We ran anisotropic Eliashberg theory in r2SCAN on HfGa2-type Al2Ti and found that its superconducting temperature by anisotropic Eliashberg theory in r2SCAN, with any correction for spin-orbit coupling is 0.0 K.
We ran r²SCAN on Au6HfY2 in C2/m and found that its mean Bader basin volume (Y) is 14.1 Å³, its mean Bader basin volume (Hf) is 13.8 Å³ and its mean Bader basin volume (Au) is 23.5 Å³.
We ran r²SCAN on AuPdSn4 in P21/c and found that its mean Bader charge (Pd) is -0.76 e, its mean Bader charge (Au) is -0.90 e and its mean Bader charge (Sn) is 0.41 e.
When Sr3Lu2O6 in I4/mmm is calculated with r²SCAN, the mean Bader charge (Sr) is 1.59 e, the mean Bader charge (Lu) is 2.05 e and the mean Bader charge (O) is -1.48 e.
When In0.61Sn0.39O1.7 glass is calculated with r2SCAN with HSE06's shift (remark: a learned potential made the glass), the refractive index at 633 nm is 2.120.
We ran HISS+SOC on ordered ZrCuSiAs0.5P0.5 in P4mm and found that its density of states within about 0.2 eV of the Fermi level is 0.098 states/eV per atom.
When Cd2FN in I41/amd is calculated with GGA-PBEsol (remark: without LO-TO splitting), the highest zone-center phonon frequency is 416 cm-1.
When CsF6Fe2 in C2/m is calculated with r2SCAN+U, the formation energy is -2.76 eV/atom.
When phi-AgIn2 in I4/mcm (+1.5% [110] uniaxial strain, lateral dimensions fixed) is calculated with MACE-MPA-0 (machine-learned potential), the energy relative to the unstrained cell is 0.943 meV/atom and the uniaxial stress, positive in tension is 0.838 GPa.
When p-type carriers in S3Zr in Cmcm is calculated with r2SCAN + SOC (remark: The undoped crystal's own electrons and holes change the coefficient by 10 μV/K or more up to 10¹⁸ per cm³ at 900 K, and the second set's often at heavier doping and lower temperature too. Those values hang on the gap, and on giving electrons and holes the same relaxation time. r2SCAN usually makes a gap too narrow. HSE06 gives these bands a gap of 1.82 eV), the Seebeck coefficient at 300 K (doping 1e+18 per cm³) is 616 μV/K, the Seebeck coefficient at 300 K (doping 1e+19 per cm³) is 418 μV/K, the Seebeck coefficient at 300 K (doping 1e+20 per cm³) is 226 μV/K and the Seebeck coefficient at 300 K (doping 1e+21 per cm³) is 81 μV/K.
Measurements on C10H7Br2NO3S (P-1) find a volume of 13.14 Å³/atom (293 K, diffraction). When C10H7Br2NO3S in P-1 is calculated with r2SCAN+rVV10, the volume is 12.2 Å³/atom.
We ran r²SCAN on Sc4C2TeS in P-6m2 and found that its mean Bader basin volume (Sc) is 10.2 Å³, its mean Bader basin volume (C) is 18.9 Å³, its mean Bader basin volume (Te) is 31.2 Å³ and its mean Bader basin volume (S) is 24.1 Å³.
We ran r2SCAN+U shifted to the HSE06 gap on Bi3Mn2O14Sb3 in R-3m and found that its refractive index at long wavelengths is 2.19, its electronic permittivity is 4.81, its refractive index at 589 nm is 2.27, its birefringence at long wavelengths is 0.016, its birefringence at 589 nm is 0.027 and its Abbe number is 18.
Experimentally, GeTe4Zr (Cmc21) has a band gap of 0.5 eV (photoresponse onset). We ran HSE on GeTe4Zr in Cmc21 and found that its calculated band gap is 0.75 eV.
We ran r²SCAN on Ag2SnF6 in P42/mnm and found that its calculated band gap is 1.72 eV.
We ran HSE on a (001) slab of Co2O8P2Sr in P-1 (top layer O, then Co, from the bulk band edges) and found that its surface ionization energy is 8.44 eV.